Simulation summary

Crystal; Symmetry; Case; Theory; Remark; Highest Γ-point phonon frequency [cm⁻¹]; experiment
orthorhombic ordered Sc₀.₆In₀.₄N; Immm, #71; (100) plane strained biaxially by +3%; GGA-PBEsol; without LO-TO splitting; 575; -
cubic Hf1 O6 P2; Pa3̄, #205; -; r²SCAN; without LO-TO splitting; 1254; -
BaAgO2; P4/mmm; -; r²SCAN; without LO-TO splitting; 483; -
monoclinic As1 Ir1 S4; C2/m, #12; -; r2SCAN+rVV10; without LO-TO splitting; 385; -
orthorhombic silica (SiO₂); Pnma, #62; -; HSE06; without LO-TO splitting; 1028; SiO2 (rutile (stishovite), P42/mnm): highest zone-centre phonon = 967 cm⁻¹ (Raman scattering)
rhombohedral As2 In7 P2 Sb3; R3m, #160; +1.2% uniaxial strain parallel to [0001]; PET-OMat-S (machine-learned potential); without LO-TO splitting; 280; -
chalcopyrite CuBSe2; I-42d; -3% uniaxial strain along [110]; r²SCAN; without LO-TO splitting; 594; -
rhombohedral ordered In₀.₇₅Al₀.₂₅P₀.₇₅Sb₀.₂₅; R3m, #160; under +2.25% shear between [0001] and [112̄0]; GGA-PBEsol; without LO-TO splitting; 346; -